DFT results

Task: estimate the r²SCAN result for tetragonal Mn3GeN (space group I4/mcm, tetragonal).
Answer: electrons per atom (filled shells, N 2p) 4.4 and band centre from the Fermi level (filled shells, N 2p) -5.94 eV

Task: estimate the r2SCAN+U result for triclinic TlPuSn2Cl8 (thallium plutonium tin chloride) (space group P-1, triclinic).
Answer: mean Bader basin volume (Tl) 33.5 Å³, mean Bader basin volume (Pu) 20.9 Å³, mean Bader basin volume (Sn) 26.1 Å³ and mean Bader basin volume (Cl) 33.9 Å³

Task: estimate the r2SCAN+D3(BJ) result for a 2D slab of monoclinic NbWTe4 (niobium tungsten telluride) (space group Cm, monoclinic) (2-layer stack).
Answer: cleavage energy 0.5 J/m²

Task: estimate the r2SCAN+U result for cubic Mn7O12 (manganese oxide) (space group Im-3, cubic).
Answer: electrons per atom (filled shells, Mn 3d) 4.8, band centre from the Fermi level (filled shells, Mn 3d) -4.78 eV, electrons per atom (filled shells, O 2p) 5.0 and band centre from the Fermi level (filled shells, O 2p) -4.17 eV

Task: estimate the r²SCAN result for the (110) surface of Na2LiBe2F7 (space group P-421m) (ending in Na over 2 F and, on the other side, ending in BeF over 2 F).
Answer: mean surface energy 0.49 J/m², filled surface states above valence top 0.46 eV, empty surface states below conduction bottom 0.12 eV and mean tensile surface stress averaged over directions -0.2 N/m

Q: What does HSE06 give for monoclinic Li3IrF7 (lithium iridium fluoride) (space group Cm, monoclinic)?
A: The computed band gap is 2.1 eV.

Task: estimate the optB86b-vdW result for monoclinic SiSeS (space group P2_1/c, monoclinic).
Answer: volume 25 Å³ per atom

Task: estimate the HSE06 result for MnTiO3 (space group C2/m).
Answer: sizes of the largest moments within atomic spheres (Mn) 4.21 μB
Measurements on MnTiO3 (R-3) find an ordered moment of 4.529 μB (for Mn, 5 K, neutron powder diffraction).

Q: What does r2SCAN + SOC give for tetragonal MgCdZn2O4 (magnesium cadmium zinc oxide) (space group I-42m, tetragonal)?
A: The undoped Seebeck coefficient (a, 900 K) is -585 μV/K and the undoped Seebeck coefficient (c, 900 K) is -618 μV/K.

Q: What does r²SCAN give for a WSi2/Si(111) Schottky junction, with O segregation?
A: The interface energy is 0.79 J/m².

Q: What does HSE06 give for monoclinic C5H4ClNO2 (space group P2_1/c, monoclinic)?
A: The computed least direct gap is 3.62 eV and the computed band gap with spin-orbit coupling is 3.03 eV.

Q: What does GGA-PBEsol give for Np3Tl (space group Pm-3m)?
A: The lattice constant a is 4.522 Å, the density is 16.44 g/cm³ and the mean distance to the nearest neighbour is 3.198 Å.
Experimentally, Np3Tl (Pm-3m) has a = 4.712 Å (diffraction).

Q: What does r²SCAN give for monoclinic intermetallic Ba3Rh2Ga4 (space group C2/m, monoclinic)?
A: The interband ε2 (3 eV) is 7.5 and the interband ε2 (5 eV) is 5.1.

Q: What does r2SCAN+rVV10 give for monoclinic ZnSb (zinc antimonide) (space group P2_1/c, monoclinic)?
A: The bulk over shear modulus is 1.63, the longitudinal sound speed is 3.86 km/s, the transverse sound speed is 2.24 km/s, the mean sound speed is 2.49 km/s, the Debye temperature is 253 K and the minimum lattice thermal conductivity is 0.54 W/(m K).
Experiment gives ZnSb (Pbca) a longitudinal speed of sound of 3.912 km/s (300 K, Hill average of the ultrasonic elastic constants of Balazyuk et al.), a transverse speed of sound of 2.245 km/s (300 K, Hill average of the ultrasonic elastic constants of Balazyuk et al.) and a mean speed of sound of 2.462 km/s (polycrystal, 295 K, Debye average of ultrasonic speeds). Experiment gives ZnSb (orthorhombic ZnSb, Pbca) a Debye temperature of 248 K (single crystal, calorimetric, heat capacity).

Task: estimate the HSE06 result for a lithium–nitrogen defect pair (Li(Zn)–N(O)) in ZnO (zinc oxide) (remark: the host may rearrange around Li_Zn–N_O(+4); the host may rearrange around Li_Zn–N_O(+2)).
Answer: transition level above valence band (+4/+2) 0.42 eV and transition level below conduction band (+4/+2) 2.11 eV

Q: What does r2SCAN+rVV10 give for amorphous 33.1Al2O3-56.1HfO2-10.8Sc2O3 (mol%) (remark: a learned potential made the glass)?
A: The density is 6.192 g/cm³, the Young's modulus is 161.034 GPa, the mean coordination of the cations is 5.582, the mean bond length is 1.997 Å and the formation energy is -3.515 eV/atom.